Simulation summary

With r2SCAN, we obtain for rhombohedral B2 Be1 Li3 Ni6 (space group R-3m) a bulk modulus B of 105 GPa.

With PBEsol, we obtain for zinc-blende ZnS (space group F-43m) (-0.8% biaxial strain in the (001) plane) an effective mass of electrons of 0.17 m_0. Experimentally, unstrained ZnS (zincblende, F-43m) has an electron mass of 0.34 m_e (average mass at zone centre).

Calculations on cubic H2 Sr1 (space group Fm-3m) with r2SCAN+rVV10 yield a crystal density of 3.00 g/cm3, an E_compound − E_competing phases of 38 meV/atom and an energy of cohesion of 2.85 eV atom⁻¹. In experiments on H2 Sr1 (Pnma), the cohesive energy is 2.69 eV per atom. In experiments on H2 Sr1 (distorted PbCl2 type, Pnma), the density is 3.27 g/cm³.

Calculations on GeTe (space group P63/mmc) with r2SCAN+D4 yield a crystal density of 6.28 g/cm3 and a density of states at the Fermi energy of 0.29 per eV per atom. In experiments on GeTe (R3m), the density is 6.2 g/cm³.

With isotropic Eliashberg theory in PBEsol, we obtain for RhBe4Ge (space group F-43m) an isotropic Eliashberg Tc of 0.1 K.

Calculations on V_Mo^{0} (site 1 of 2) in trigonal Mo1 N2 Ta1 (space group P3m1) (32-site supercell, all Δμ = 0 relative to the elemental phases) with PET-OMAD-S (machine-learned potential) yield an E_form of 1.40 eV.

With GFN1-xTB (tight binding), we obtain for SnSi3 (space group P3m1) (+2% biaxial strain in the (0001) plane, other dimensions held) an E(ε) − E(0) of 9.212 meV/atom and a mean biaxial stress (tension positive) of 2.917 GPa.

With PBE+rVV10L, we obtain for a neutral Ti vacancy in TiTaSi4 (space group P21/m) (24-atom cell) a DOS within ~0.4 eV of EF of 0.303 states/eV per atom.

Calculations on tetragonal As3 K1 Ni3 O1 Y1 (space group P4/nmm) with r2SCAN yield a degree of current spin polarization (negative when minority-spin dominated) of 0.0 %, a minimum plasma frequency over all directions of 0.54 eV, a maximum plasma frequency over all directions of 5.26 eV, a ρλ product of 14.1 10⁻¹⁶ Ω m², a resistivity times electron mean free path along the axis where the product is smallest of 9.5 10⁻¹⁶ Ω m² and a ρλ figure of merit along the least favorable axis of 907.2 10⁻¹⁶ Ω m².

Calculations on triclinic Ca6 O30 Si7 Sn5 (space group P-1) with r2SCANh yield a calculated Eg of 5.21 eV.

Calculations on tetragonal O6 Sr2 Ti1 Zr1 (space group P4/mmm) with LDA yield a calculated Eg of 2.26 eV.

With PBEsol+DMFT at 600 K with a fixed double counting, paramagnetic, we obtain for BaYCo4P4 (space group P4/mmm) a DMFT gap in the paramagnetic phase of 0.0 eV, a mass renormalisation factor within DMFT of 1.5, a γ_DMFT per f.u. of 48.6 mJ/(mol K²), a max. local √⟨m_z²⟩ (DMFT) of 1.40 μ_B and a max. long-lived local moment mz (DMFT, PM phase) of 0.3 μ_B.

With LDA, we obtain for cubic C1 Pb1 Sc3 (space group Pm-3m) a DOS within ~0.2 eV of EF of 0.485 states/eV per atom.

Calculations on PtS2 (space group P21/c) with r2SCAN+D4 yield a ΔEf of -0.40 eV atom⁻¹. As measured, PtS2 (P-3m1) has a formation enthalpy of -108.8 kJ/mol.

With LDA, we obtain for CsCl-type ScCd an atomic volume of 20.4 Å³ per atom.

Calculations on trigonal C1 Ta1 Ti1 (space group P3m1) (at the lattice parameters of TiWC) with LDA yield a DOS within ~0.2 eV of EF of 0.856 states/eV per atom and a Fermi velocity averaged over the Fermi surface of 2.964 10⁵ m/s.

Calculations on wurtzite InAs (space group P63mc) with PBEsol yield a single-crystal elastic constant C44 of 21.19 GPa, a Voigt-Reuss-Hill Poisson ratio ν_VRH of 0.299, an empirically estimated Vickers hardness of 3.882 GPa, a longitudinal sound speed in the polycrystalline material of 4.010 km/s, a transverse acoustic velocity vT in polycrystalline form of 2.146 km/s and a Debye characteristic temperature from elastic data of 234.4 K. Experimentally, InAs (F-43m) has a Poisson's ratio of 0.282 (isotropic average of measured elastic constants), a Knoop hardness of 380 kgf/mm² (25 g load, orientation-dependent), a longitudinal speed of sound of 4.35 km/s and a transverse speed of sound of 2.35 km/s. Experimentally, InAs (sphalerite, F-43m) has a Debye temperature of 249 K (0 K).

Calculations on monoclinic Be1 H1 I1 (space group P21/c) with r2SCAN+rVV10 yield a highest value of the Brillouin figure n⁷p²/(ρv) of 1368 10⁻⁹ m² s/kg, a pressure dependence of the mean index of refraction d⟨n⟩/dP of 82.93 10⁻³ per GPa, a highest photoelastic stress coefficient of 49.27 per TPa and a highest AO figure of merit for longitudinal acoustic waves of 238.18 10⁻¹⁵ s³/kg.

Calculations on Ca2MnMoO6 (space group R3) with r2SCAN yield a maximum local moment m_max of 3.87 μ_B, a saturation magnetic polarisation Js of 0.00 T and an energy gain of the FM state over the most stable alternative spin configuration of -23.3 meV per magnetic atom.

With HSE06, we obtain for triclinic Rb1 Se6 Sn2 Tl1 (space group P1) a calculated Eg (direct) of 1.88 eV.

With PBEsol, we obtain for CaAl2C2 (space group P-3m1) a ΔEf of -0.24 eV atom⁻¹.

Calculations on orthorhombic Fe1 Ge1 N2 (space group Pna21) with r2SCAN yield a crystal density of 5.69 g/cm3 and an energy of cohesion of 4.63 eV atom⁻¹.

Calculations on tetragonal In1 Te2 Tl1 (space group I-4m2) with r2SCAN+rVV10 yield a magnetization M of 0.00 μ_B/atom.

Calculations on KCu3PtO6 (space group R-3m) with r2SCAN yield a crystal density of 4.50 g/cm3, an E_compound − E_competing phases of 18 meV/atom, an energy of cohesion of 4.06 eV atom⁻¹ and a density of states at the Fermi energy of 0.18 per eV per atom.